Calculated properties

| crystal | system | functional | density of states within about 0.2 eV of the Fermi level [states/eV per atom] | spin polarisation near the Fermi level [%] | largest spin moment on one atom [μB] | experiment |
|---|---|---|---|---|---|---|
| HTT La2NiO4 | (001)-plane biaxial strain: +2% | GGA-PBEsol | 0.246 | -41.76 | 0.447 | unstrained La2NiO4 (P42/ncm): ordered moment 1.7 μB (for Ni, roughly) |